Computed values

K4GeTe4 (#218)
functional: HSE06 hybrid DFT
theoretical least direct gap: 2.48 eV

RaYbSi4N7 (#186)
functional: r2SCAN meta-GGA
theoretical least direct gap: 0.51 eV
theoretical band gap with spin-orbit coupling: 0.52 eV

ZnNi4O5 (#12)
functional: HSE06 hybrid DFT
theoretical least direct gap: 3.97 eV

BaAgAs (I41md)
functional: r2SCAN+rVV10
theoretical least direct gap: 0.28 eV

AgZn3GaS5 (#1)
functional: HSE06 hybrid DFT
theoretical least direct gap: 2.91 eV

AgTaMoO6 (#163)
functional: r2SCAN meta-GGA
theoretical least direct gap: 1.35 eV
theoretical band gap with spin-orbit coupling: 1.15 eV

neptunium trichloride (NpCl3) (#176)
functional: HSE06 hybrid DFT
theoretical least direct gap: 3.77 eV

CdSe2O5 (#15)
functional: HSE06 hybrid DFT
theoretical least direct gap: 4.69 eV
theoretical band gap with spin-orbit coupling: 4.55 eV

BaMgSnWO6 (R3m)
functional: HSE06 hybrid DFT
theoretical least direct gap: 3.45 eV

CaSnO3 (R-3)
functional: HSE06 hybrid DFT
theoretical least direct gap: 5.07 eV
theoretical band gap with spin-orbit coupling: 4.80 eV
theoretical least direct gap with spin-orbit coupling: 5.07 eV
expt.: band gap 4.4 eV (powder, optical absorption)

monoclinic Cu2SiS3
functional: HSE06 hybrid DFT
theoretical least direct gap: 2.48 eV
expt.: band gap 2.56 eV (powder)

RbCeSe2 (R-3m)
functional: HSE06 hybrid DFT
theoretical least direct gap: 3.15 eV

ordered CrSn0.5Ge0.5O4 (#12)
functional: HSE06 hybrid DFT
theoretical least direct gap: 1.75 eV
theoretical band gap with spin-orbit coupling: 1.75 eV

C10H4I2O3 (P-1)
functional: HSE06 hybrid DFT
theoretical least direct gap: 3.11 eV
theoretical band gap with spin-orbit coupling: 2.95 eV
theoretical least direct gap with spin-orbit coupling: 3.03 eV

NaSO2 (#13)
functional: HSE06 hybrid DFT
theoretical least direct gap: 3.46 eV
theoretical band gap with spin-orbit coupling: 3.46 eV

barium orthotellurate (Ba3TeO6) (#148)
functional: r2SCAN meta-GGA
theoretical least direct gap: 3.37 eV
theoretical band gap with spin-orbit coupling: 3.31 eV